compound & symmetry & case & lab value & method & remark & result \\
\hline
Ni2Cu13 (010) surface & P-1 & 10.7 Å film & - & vdW-DF2 & doubtful: it includes the strain energy of another functional's geometry & surface formation energy 1.35 J m⁻² \\
marcasite-type ruthenium diantimonide & - & Se_Sb, in the growth that favours it most & - & r2SCAN with HSE06 band edges & further charges may be stable & defect formation energy at mid-gap 0.35 eV \\
film of Mg(OH)2(0001) on TiN(100) & - & - & - & r2SCAN+rVV10 & this method missed its lab check & out-of-plane static dielectric constant of the film 4.05 \\
PdAu2Al2 & Cmc21 & - & - & r²SCAN & - & calculated electronic band gap Eg with SOC included 0.00 eV \\
MgAg6Al & P4/mmm & - & - & GAM & - & formation enthalpy 0.00 eV atom⁻¹ \\
InGaZnO4 (IGZO) & P2/m & nearest-neighbor F_O–F_O pair, an ordered alloy & - & HSE06 & shallow levels aren't counted & only stable charge state 2 e \\
Tl2SnSe3 & P-1 & - & Tl2SnSe3 (Pnma): volume = 29.10 Å³/atom (diffraction) & PBEsol & - & cell volume per atom 29.3 Å^3/atom \\
Sc2C(01-11)/SrSiO3(10-1) interface & - & - & - & r2SCAN+rVV10 with HSE06 band edges & this method failed a lab check: a barrier's change between two metals on one substrate & barrier height ΦBn 0.604 eV; barrier height ΦBp 5.85 eV \\